Computed values

* F₆HgPb in Amm2, orthorhombic: r2SCAN volume 12.3 Å³ per atom
* NaMoS2 in P-1: HSEsol volume 16.8 Å³ per atom
* As₂SrZn₂ in P6₃/mmc, hexagonal: r2SCAN volume 26.3 Å³ per atom
* Nb₂PdSe₆ in C2/m, monoclinic: r²SCAN+rVV10 volume 22.2 Å³ per atom
* elpasolite F₆K₂NaSc: CHGNet 0.3.0 (machine-learned potential) volume 15.9 Å³ per atom [experiment: volume 15.20 Å³/atom (diffraction)]
* AuPt₂ in P6₃mc, hexagonal: r2SCAN volume 16.0 Å³ per atom
* Ag₃F₇Mn₂ in Amm2, orthorhombic: r²SCAN+U volume 14.2 Å³ per atom
* F₈NiPb in P1̄, triclinic: r²SCAN+rVV10 volume 12.0 Å³ per atom
* AlK₂Mg₅Pb₂ in I4/mmm, tetragonal: r2SCAN volume 28.6 Å³ per atom
* L12 Pd₃Ti in Pm3̄m, cubic, +0.8% uniaxial strain along [001]: SevenNet-0 (machine-learned potential) volume 15.2 Å³ per atom [experiment: unstrained Pd3Ti (Pm-3m): volume 13.94 Å³/atom (diffraction)]
* MgO₃Zn₂ in I4/mmm, tetragonal, -2.25% uniaxial strain along [001]: PET-OMat-S (machine-learned potential) volume 10.0 Å³ per atom
* AuBaCuPt₃ in P6̄m2, hexagonal: r2SCAN volume 19.3 Å³ per atom
* O₃TaTl in Pm3̄m, cubic: r2SCAN volume 13.2 Å³ per atom
* CaMgH4 in P4/mmm: PBE volume 11.0 Å³ per atom
* Pd7Al in Fm-3m: PBE volume 15.1 Å³ per atom
* chalcopyrite-type CuN₂P: HSE06 volume 9.6 Å³ per atom